Computed values

At the r2SCAN level, Fe<sub>4</sub>CoSiB<sub>2</sub> (space group No. 140) shows a net spin moment of 1.3 Bohr magnetons per atom. As measured, Fe4CoSiB2 (alloy, tetragonal Cr5B3 type, I4/mcm) has a saturation moment per atom of 0.905 μB (5 K, SQUID magnetometry).

At the HSE06 level, Yb incorporated on the Y site in a-Y<sub>2</sub>O<sub>3</sub> (remark: this method missed its lab check; a learned potential made the glass) shows a spread (1σ) across sites of the vertical defect level above E<sub>v</sub> for charge -1 to 0 of 0.17 eV.

According to r²SCAN+SOC, Ce(AsO<sub>4</sub>)F (space group No. 62) has a ratio of a-axis electrical conductivity to relaxation time at 900 K without doping of 0.00028 ×10¹⁸ per Ω m s, a b-axis electrical conductivity per relaxation time σ/τ of the undoped material at 900 K of 0.00017 ×10¹⁸ per Ω m s and an undoped electrical conductivity over relaxation time along the c axis at 900 K of 0.00017 ×10¹⁸ per Ω m s.

According to r2SCAN, CuV<sub>2</sub>Se<sub>4</sub> (space group No. 6) has a ρλ figure of merit along the worst transport axis of 111 ×10⁻¹⁶ Ω m² and a current spin polarisation P of 33 %.

According to r²SCAN+U, CoAuO<sub>2</sub> (space group No. 166) has a G-modulus of 76.7 GPa, an E of 205 GPa, a Poisson's ratio σ of 0.34, a ρ of 10.9 g/cm³, a bulk modulus B of 209 GPa and a universal elastic anisotropy index of 1.8.

At the PBEsol level, TiAg (space group No. 51) shows a lowest q = 0 optical phonon frequency ν<sub>opt</sub> (minus sign if imaginary) of 91.77 cm⁻¹.

According to r2SCAN, Ag<sub>2</sub>V<sub>2</sub>O<sub>7</sub> (space group No. 15) has a net spin moment of 0.0 Bohr magnetons per atom.

At the r2SCAN level, Pd<sub>6</sub>Pt<sub>2</sub>Sn (space group No. 12) shows a N(E<sub>F</sub>) with SOC of 0.98 per eV per atom.

At the r²SCAN+SOC level, Au2MnIn (space group P2/m) shows a magnetization due to electron spin of 0.69 T.

According to r²SCAN+U, NbVO<sub>4</sub> (space group No. 14) has a bulk modulus divided by modulus of rigidity of 2.16, a longitudinal elastic wave velocity (v<sub>l</sub>) of 8.17 km/s, a v<sub>t</sub> of 4.37 km/s, a mean sound speed of 4.88 km/s, a Debye temperature (Θ<sub>D</sub>) of 657 K and a κ<sub>L</sub>,min of 1.9 W m⁻¹ K⁻¹.

At the PET-MAD-S 1.6 (machine-learned potential) level, Ag<sub>2</sub>HgGeSe<sub>2</sub>Te<sub>2</sub> (space group No. 42) (uniaxial strain ε = -1.5% along [100]) shows a lowest q = 0 optical phonon frequency ν<sub>opt</sub> (minus sign if imaginary) of 19.36 cm⁻¹.

At the r2SCAN level, La<sub>2</sub>Pt<sub>4</sub>In<sub>3</sub>Sn (space group No. 115) shows an unscreened free-electron (Drude) plasma energy of 4.21 eV, an unscreened plasma energy (minimum over polarisation directions) of 2.99 eV, an energy of the lowest plasmon mode of 11.31 eV, a plasmonic quality factor −ε<sub>1</sub>/ε<sub>2</sub> at 633 nm of 0.44, a solar absorptance of an opaque sample of 39 % and a daylight transmission at 10 nm thickness of 36 %.

At the r2SCAN level, Ca8Pd3Pt2 (space group Cmmm) shows a width of the hyperbolic frequency range of 0.00 eV and a mean ε2 over 800–2500 nm (interband only, no Drude term) of 33.

At the r2SCAN level, BaPt(AsO4)2 (space group P-3) (at 300 K) shows a phonon frequency below which 50% of the heat is carried for a grain size of 100 nm of 57 cm⁻¹ and a phonon frequency below which 90% of the heat is carried for a grain size of 100 nm of 249 cm⁻¹.

According to PBEsol+DMFT, Mn<sub>3</sub>Ge (space group No. 221) (+4.5% shear deformation between [001] and [110]) has a theoretical band gap of 0.0 eV. In experiments on unstrained Mn3Ge (phase not stated), the band gap is 0 eV (a metal, no gap).

At the HSE06 level, W7Se10S12 (space group P1) shows a theoretical band gap of 1.9 eV.